monoclinic Al<sub>12</sub>MoNb<sub>2</sub> (space group Cm) | DFT-r2SCAN | lattice constant a 5.313 Å | lattice constant b 17.94 Å | lattice constant c 5.261 Å | density 4.068 g/cm³ | mean distance to the nearest neighbour 2.647 Å | β of the conventional cell 99.63 °
orthorhombic Al<sub>2</sub>NP (space group Pmc2<sub>1</sub>) | DFT-r2SCAN | lattice constant a 3.467 Å | lattice constant b 6.040 Å | lattice constant c 5.618 Å | density 2.793 g/cm³ | mean distance to the nearest neighbour 2.025 Å
orthorhombic HgBrI (space group Cmc2<sub>1</sub>), at 4 gigapascals | rev-vdW-DF2 | lattice constant a 4.059 Å | lattice constant b 7.030 Å | lattice constant c 12.25 Å | density 7.740 g/cm³ | mean distance to the nearest neighbour 2.878 Å
monoclinic Al<sub>4</sub>Pd<sub>2</sub>CaSrSi<sub>2</sub> (space group C2), under biaxial strain of +1.2% in the (100) plane | DFT-r2SCAN | lattice constant a 5.845 Å | lattice constant b 11.13 Å | lattice constant c 5.947 Å | density 4.338 g/cm³ | mean distance to the nearest neighbour 2.654 Å | shortest distance from Ca to its first shell of neighbours 3.156 Å
trigonal Al<sub>2</sub>TiLa<sub>3</sub>O<sub>9</sub> (space group P-3m1) | DFT-r2SCAN | lattice constant a 5.431 Å | lattice constant c 6.645 Å | density 6.482 g/cm³ | mean distance to the nearest neighbour 2.055 Å | shortest distance from Al to its first shell of neighbours 1.878 Å | longest distance from Al to its first shell of neighbours 1.897 Å
B2 AlIr (space group Pm-3m) | DFT-HSE06 | lattice constant a 2.983 Å [experiment: a = 2.987 Å (B2, Ir-rich, nominal 49 at.% Al, powder metallurgy alloy, XRD)]
monoclinic Ga<sub>2</sub>Te<sub>2</sub>S<sub>3</sub> (space group C2/m) | HSE06+D3 | lattice constant a 13.17 Å | lattice constant b 3.722 Å | lattice constant c 9.350 Å | density 4.394 g/cm³ | mean distance to the nearest neighbour 2.448 Å | β of the conventional cell 126.0 °
orthorhombic MgCs<sub>2</sub>Ge<sub>3</sub>Se<sub>8</sub> (space group P2<sub>1</sub>2<sub>1</sub>2<sub>1</sub>) | HSEsol | lattice constant a 7.665 Å | lattice constant b 13.011 Å | lattice constant c 17.662 Å [experiment: a = 7.663, b = 12.724, c = 17.772 Å (293 K, diffraction, on the paper's own axes)]
In2AlTe4 (space group I-42m) | DFT-PBEsol | lattice constant a 6.942 Å | lattice constant c 9.833 Å
trigonal W<sub>4</sub>Nb<sub>2</sub>C<sub>3</sub>N<sub>3</sub> (space group P3m1) | DFT-r2SCAN | lattice constant a 2.930 Å | lattice constant c 17.18 Å
double perovskite TaYSr<sub>2</sub>O<sub>6</sub>, at 4 gigapascals | DFT-r2SCAN | lattice constant a 5.769 Å | lattice constant b 5.839 Å | lattice constant c 10.00 Å | density 6.516 g/cm³ | mean distance to the nearest neighbour 2.113 Å | shortest distance from Sr to its first shell of neighbours 2.488 Å
orthorhombic Zn<sub>2</sub>CdOTe<sub>2</sub> (space group Imm2) | DFT-r2SCAN | lattice constant a 4.043 Å | lattice constant b 4.227 Å | lattice constant c 16.42 Å | density 6.088 g/cm³ | mean distance to the nearest neighbour 2.394 Å | mean distance from O to its 4 nearest neighbours 2.209 Å
orthorhombic Au<sub>3</sub>Hf (space group Pmmn) | DFT-r2SCAN | lattice constant a 4.814 Å | lattice constant b 6.059 Å | lattice constant c 4.909 Å
tetragonal CuNpPO (space group P4/nmm), uniaxial [001] strain of +0.8% | DFT-PBEsol | lattice constant a 3.709 Å | lattice constant c 8.122 Å | density 10.33 g/cm³ | mean distance to the nearest neighbour 2.306 Å | shortest distance from O to its first shell of neighbours 2.269 Å | longest distance from O to its first shell of neighbours 2.269 Å [experiment: unstrained CuNpPO (P4/nmm): a = 3.773 Å (single crystal, 100 K, single-crystal X-ray diffraction)]
triclinic Cu<sub>5</sub>Pt<sub>4</sub>Co (space group P-1) | DFT-r2SCAN | lattice constant a 4.468 Å | lattice constant b 5.254 Å | lattice constant c 6.079 Å | density 14.61 g/cm³ | mean distance to the nearest neighbour 2.579 Å | shortest distance between two atoms 2.567 Å
monoclinic WTaS<sub>3</sub>Se (space group Cm), point defect Sb<sub>Ta</sub>, 25% Sb substitution | r²SCAN+D3(BJ) | lattice constant a 12.65 Å | lattice constant b 3.283 Å | lattice constant c 5.797 Å | mean distance from the doped site to its 6 nearest neighbours 2.620 Å | change in volume per atom 2.848 %